CaCo2O6 (space group P-31m), +1.5% strain applied along the [11-20] axis; PBEsol+DMFT; electronic heat capacity coefficient γ 90.45 mJ/(mol K²)
TaMoSi (space group Ima2); PBEsol+DMFT; electronic heat capacity coefficient γ 6.549 mJ/(mol K²)
YPd2Sn(10-10) surface (space group P6_3/mmc), 3.9 Å slab; PBEsol+DMFT; electronic heat capacity coefficient γ 4.496 mJ/(mol K²)
LaScPd2In2 (space group P-3m1); PBEsol+DMFT; electronic heat capacity coefficient γ 10.218 mJ/(mol K²)
TiW2Mn (space group F-43m); PBEsol+DMFT; electronic heat capacity coefficient γ 5.768 mJ/(mol K²)
HfNbN2 (space group P6_3/mmc); PBEsol+DMFT; electronic heat capacity coefficient γ 5.044 mJ/(mol K²)
FeRu4In5 (space group P4/mmm), pressurized to 5 GPa; PBEsol+DMFT; electronic heat capacity coefficient γ 57.73 mJ/(mol K²)
Ti5Si (space group P-62m), at 5 GPa; PBEsol+DMFT; electronic heat capacity coefficient γ 17.016 mJ/(mol K²)
Pt4CoNi (space group P4/nmm); PBEsol+DMFT; electronic heat capacity coefficient γ 70.38 mJ/(mol K²)
TaNi2Al3 (space group P4/mmm); PBEsol+DMFT; electronic heat capacity coefficient γ 5.232 mJ/(mol K²)
WRuNi2 (space group I4/mmm); PBEsol+DMFT; electronic heat capacity coefficient γ 11.040 mJ/(mol K²)
CuFeS2 (space group P-4m2); PBEsol+DMFT; electronic heat capacity coefficient γ 20.204 mJ/(mol K²)
VRe (space group P2_1/m); PBEsol+DMFT; electronic heat capacity coefficient γ 3.012 mJ/(mol K²)
PtPdSe4 (space group C2/m); PBEsol+DMFT; electronic heat capacity coefficient γ 5.490 mJ/(mol K²)
Fe7Mo6 (space group R-3m); PBEsol+DMFT; electronic heat capacity coefficient γ 87.46 mJ/(mol K²)
Ta2Mn (space group I4/mmm); PBEsol+DMFT; electronic heat capacity coefficient γ 3.222 mJ/(mol K²)
Ti2Pt6B (space group Fm-3m), same cell size and shape as Ti2Co6B; PBEsol+DMFT; electronic heat capacity coefficient γ 27.153 mJ/(mol K²)
Sr2Rh4NiP3 (space group P-4m2); PBEsol+DMFT; electronic heat capacity coefficient γ 26.27 mJ/(mol K²)
BaLaTi2O5 (space group P4/mmm); PBEsol+DMFT; electronic heat capacity coefficient γ 12.663 mJ/(mol K²)
Nb4W2CoAg (space group R-3m); PBEsol+DMFT; electronic heat capacity coefficient γ 40.888 mJ/(mol K²)
Pd5Cu2Sb (space group I4/mmm); PBEsol+DMFT; electronic heat capacity coefficient γ 8.568 mJ/(mol K²)
YNi2In (space group R-3m), (11-20) surface, 4.4 Å film; PBEsol+DMFT; electronic heat capacity coefficient γ 6.140 mJ/(mol K²)
NbMoWReSe8 (space group Pmm2), (010) biaxial strain, ε_∥ = +1.5%, ε_⊥ = 0; PBEsol+DMFT; electronic heat capacity coefficient γ 14.21 mJ/(mol K²)
tetragonal SrRuO3 (space group I4/mcm); PBEsol+DMFT; electronic heat capacity coefficient γ 39.160 mJ/(mol K²); vs lab value: SrRuO3 (Pnma): Sommerfeld coefficient 30 mJ/(mol K²) (from 1 to 7 K, by relaxation calorimetry, on a polycrystal)
IrCo2RuSi4 (space group Pmmm), at 15 GPa; PBEsol+DMFT; electronic heat capacity coefficient γ 10.584 mJ/(mol K²)
beta-MoGe2, +4.5% shear, axes [001] and [100]; PBEsol+DMFT; electronic heat capacity coefficient γ 1.395 mJ/(mol K²)
W3CrB4 (space group Imm2), -0.75% uniaxial strain along [100]; PBEsol+DMFT; electronic heat capacity coefficient γ 10.720 mJ/(mol K²)
Mn2MoN (space group R3m), biaxial ε_∥ = -1%, (11-20) plane; PBEsol+DMFT; electronic heat capacity coefficient γ 21.296 mJ/(mol K²)
MoAs2 (space group P6_3/mmc); PBEsol+DMFT; electronic heat capacity coefficient γ 1.215 mJ/(mol K²)
PdNi5 (space group P-62m), (10-10) surface, 3.8 Å film; PBEsol+DMFT; electronic heat capacity coefficient γ 168.18 mJ/(mol K²)
Rh4CoAl5 (space group P4/mmm); PBEsol+DMFT; electronic heat capacity coefficient γ 7.76 mJ/(mol K²)
LaMo2Ga2C (space group P4/mmm); PBEsol+DMFT; electronic heat capacity coefficient γ 8.064 mJ/(mol K²)